First-principles data

r²SCAN gives K2SnCl2F4 [I4/mmm] a B0 of 19 GPa. r²SCAN+rVV10 gives rubidium copper gold sulfide (RbCuAu2S2) [C2/m, #12] an electron effective mass of 0.40 m₀. r²SCAN+rVV10 gives lanthanum bismuth telluride (La4BiTe3) [I4/mmm, #139] a worst-axis ρ0λ of 22.1 ×10⁻¹⁶ Ω m². GGA-PBEsol gives AgIn2 intermetallic [Fm-3m, #225] an average volume per atom of 23.6 A^3/atom. Experimentally, AgIn2 (I4/mcm) has a volume of 22.17 Å³/atom (diffraction). r²SCAN+rVV10 predicts that In1 Se1 Te2 Y4 [P2/m, #10] has a Drude plasma energy ħΩ_p of 3.34 eV, a root mean square (RMS) electron velocity on the Fermi surface of 5.42 ×10⁵ m/s, a ρλ of 25.5 ×10⁻¹⁶ Ω m², a minimum plasma frequency of 2.98 eV, a largest principal plasma frequency of 3.60 eV and a ρ0λ along the best axis of 22.6 ×10⁻¹⁶ Ω m². r²SCAN with spin–orbit coupling predicts that Mo4Cr intermetallic [I4/m, #87] has a magnetic anisotropy energy density of -0.31 MJ/m³ and an E_MAE of -0.15 meV per magnetic atom. r²SCAN+rVV10 predicts that francium silver americium chloride (Fr2AgAmCl6) [Fm-3m, #225] has a centroid of the occupied Cl 3p PDOS (E_VBM = 0) of -2.95 eV. r²SCAN predicts that Ti6ZnAl5 intermetallic [Cmmm, #65] (remark: metallic, and in good metals electrons carry most of the heat) has a bulk modulus divided by modulus of rigidity of 1.57, a longitudinal wave speed cL of 7.08 km s⁻¹, a transverse sound velocity of 4.15 km s⁻¹, a Debye-averaged speed of sound of 4.61 km s⁻¹, a θD of 544 K and a lower limit of lattice thermal conductivity of 1.3 W m⁻¹ K⁻¹.